Computed values

With r2SCAN, we obtain for SrPd4Ge (space group C2/m) a CIELAB lightness of 77, an a* value of 2, a b* coordinate in CIELAB colour space of 3 and a metric chroma C*_ab of 4. With r2SCAN, we obtain for Sr2Mg17H (space group C2) (no spin) a mass density of 2.00 g/cm3, a cohesive energy of 1.81 eV/atom and a DOS at the Fermi level of 0.381 per eV per atom. Calculations on the (101̄1) surface plane of rhombohedral Co₂Ni₃ intermetallic (space group R3̄m) (8.4 Å thick layer) with MEAM (force field) yield an E_surf of 1.97 J/m². Calculations on orthorhombic HfTi₂Ru intermetallic (space group Immm) with r2SCAN yield an imaginary part of the interband dielectric function at 3 eV of 16 and an imaginary part of the interband dielectric function at 5 eV of 12. With r2SCAN+rVV10, we obtain for P4/nmm CaHBr(001) on F-43m BP(110) an interface separation energy of 0.201 J/m², a shortest nearest-neighbour distance across the interface of 3.52 Å and an interface dipole potential of -0.0528 eV. With HSE06, we obtain for cubic CoPt₃Si₈ (cobalt platinum silicide) (space group Pm3̄m) an atomic volume of 14.9 Å^3/atom. Calculations on tetragonal Tl₂MnF₅ (thallium manganese fluoride) (space group P4/mmm) with r2SCAN+U yield a first-neighbor distance r(Mn–F) of 1.86 Å and a first-neighbor distance r(Tl–F) of 2.98 Å. Calculations on the (W_In–N_O) defect complex in monoclinic InGaZnO₄ (indium gallium zinc oxide) (space group P2/m) (ordered alloy structure) with HSE06 (remark: shallow levels aren't counted) yield a min. stable charge state of 1 e. With LDA+U, we obtain for monoclinic HCuTlSeO₅ (space group P2₁/m) (remark: not the ground state) a highest spin moment of any atom of 0.000 Bohr magnetons. With r2SCAN, we obtain for orthorhombic CsNbS₃ (cesium niobium sulfide) (space group Amm2) (remark: doubtful: it relaxed to a cell whose proportions differ from the given one's by over 8%) a softest optical mode frequency at q = 0 (negative if unstable) of 33.10 cm⁻¹. With r2SCAN + SOC, we obtain for trigonal Ta₂NbFe₈Al intermetallic (space group P3m1) a spin-only magnetisation of 1.17 T. With anisotropic Eliashberg theory in r2SCAN, we obtain for hexagonal La₇Pd₃ intermetallic (space group P6₃mc) a T_c (anisotropic Eliashberg, r2SCAN, any SOC correction included) of 2.9 K. Calculations on the (10-11) surface of BaNi2Ga (space group R-3m) (ending in Ga over Ni) with r2SCAN yield a work function φ of 3.94 eV. Calculations on a random solid solution of Ta₀.₇₅Y₀.₂₅B₂ (space group P6/mmm) with r2SCAN yield an E_mix of -30.9 meV per atom, a solid-solution interaction parameter W of -0.494 eV per shared site, a mass density of 10.27 g/cm3 and an excess volume over the linear Vegard interpolation between end members of -1.4 %. With HSE06, we obtain for orthorhombic Ba₂TiPbO₆ (barium titanium lead oxide) (space group Amm2) a mass density of 7.193 g/cm3, a mean nearest-neighbour distance of 2.122 Å, a unit cell dimension a of 8.126 Å, a lattice parameter b of 5.930 Å, a cell length c of 5.995 Å and a mean Pb-site bond distance (CN = 6) of 2.129 Å. Calculations on orthorhombic CoPd intermetallic (space group Cmcm) with r2SCAN yield a max. atomic moment of 2.20 Bohr magnetons, a magnetic polarization J of 1.06 T, an absolute DOS spin polarization at E_F of 60 % and a FM stabilisation energy against the most favourable competing order of 57 meV per magnetic atom. Experimentally, CoPd (alloy, Fm-3m) has a saturation moment per atom of 1.165 μB (magnetic induction). Experimentally, CoPd (phase not stated) has an ordered moment of 2 μB (for Co, neutron diffraction). With HSE06 + SOC, we obtain for an Al₀.₀₆₂₅Ga₀.₉₃₇₅As₀.₉₃₇₅Sb₀.₀₆₂₅/InGaAs (In fraction 0.125) heterostructure, pseudomorphic on In₀.₂₅Ga₀.₇₅As(001) a conduction band offset (In₀.₁₂₅Ga₀.₈₇₅As relative to Al₀.₀₆₂₅Ga₀.₉₃₇₅As₀.₉₃₇₅Sb₀.₀₆₂₅) of -0.140 eV, a valence band offset (Al₀.₀₆₂₅Ga₀.₉₃₇₅As₀.₉₃₇₅Sb₀.₀₆₂₅ relative to In₀.₁₂₅Ga₀.₈₇₅As) of 0.052 eV, a computed band gap E_g of Al₀.₀₆₂₅Ga₀.₉₃₇₅As₀.₉₃₇₅Sb₀.₀₆₂₅ of 1.018 eV and a computed band gap E_g of In₀.₁₂₅Ga₀.₈₇₅As of 0.929 eV. Calculations on tetragonal Tb₄Co₃Ga₁₆ intermetallic (space group P4/mmm) with r2SCAN yield a real part ε_1 of the complex permittivity for 633 nm light of 5.6 and an ε″(633 nm) of 31. Calculations on hexagonal Ti₄GaPN₂ (space group P6̄m2) with r2SCAN yield a CIELAB lightness of 79, an a* value of -2, a b* coordinate in CIELAB colour space of 0.00 and a metric chroma C*_ab of 2. Calculations on ZnPt (space group Pm-3m) with LDA yield a DOS near E_F (about ±0.2 eV) of 0.450 states/eV per atom. Calculations on zinc-blende GaSb (space group F-43m) (+2.4% shear strain between [001] and [110]) with HISS yield a computed band gap E_g of 1.00 eV. As measured, unstrained GaSb (zincblende, F-43m) has a band gap of 0.81 eV (4 K). Calculations on Ag2PbO2 (space group C2/c) with r2SCAN yield an elastic tensor component C44 of 11.1 GPa, an elastic tensor component C55 of 30.8 GPa, an elastic tensor component C66 of 16.7 GPa, an elastic tensor component C15 of 11.8 GPa, an elastic tensor component C25 of 13.5 GPa and an elastic tensor component C35 of 15.7 GPa. Calculations on cubic MgPdAuSn intermetallic (space group F4̄3m) with r2SCAN yield an atomic volume of 17.9 Å^3/atom. Calculations on monoclinic SiO₂ (space group Cc) with r2SCAN (remark: without LO-TO splitting) yield a highest phonon wavenumber at q = 0 (without LO–TO splitting) of 1252 cm⁻¹. When SiO2 (P42/mnm) is measured, the highest zone-centre phonon is 966.2 cm⁻¹ (Raman).